Computed values

crystal, symmetry, system, functional, remark, volume [Å³ per atom], expt.
Ni5AgZn6, Cmmm, -, r2SCAN meta-GGA, -, 12.2, -
AlCdSbSe, R3m, -, PBEsol+D3(BJ), -, 27.5, -
Ru₂Y₂Zn₃, C2/m, -, r2SCAN meta-GGA, -, 18.8, -
2H-WS2, P63/mmc, -, GFN1-xTB (tight binding), doubtful: it relaxed to a cell whose proportions differ from the given one's by over 8%, 17.1, volume 17.68 Å³/atom (diffraction)
GeSeS, P21/c, -, r2SCAN+rVV10, -, 25.7, -
Sb₂Sr, P2₁/m, -, vdW-DF-cx, -, 31.4, -
PdIr2Si2, P-3m1, -, r2SCAN meta-GGA, -, 14.4, -
ZrNi2Si2, I4/mmm, at 5 GPa, DFT (PBEsol), -, 13.1, ZrNi2Si2 (I4/mmm) at ambient pressure: volume 13.61 Å³/atom (diffraction)
CuMoTeO6, P21212, -, r2SCAN+rVV10, -, 12.8, -
anticotunnite Li₂O, -, biaxially strained by +2.4% in the (001) plane, DFT (PBEsol), -, 7.9, unstrained Li2O (Fm-3m): volume 8.19 Å³/atom (diffraction)
Ga₃Zn, P4/mmm, "ε_[110] = +0.5%, uniaxial", DFT (PBEsol), -, 16.8, -
O₁₂RaSr₃Zr₄, Amm2, -, r2SCAN meta-GGA, -, 14.3, -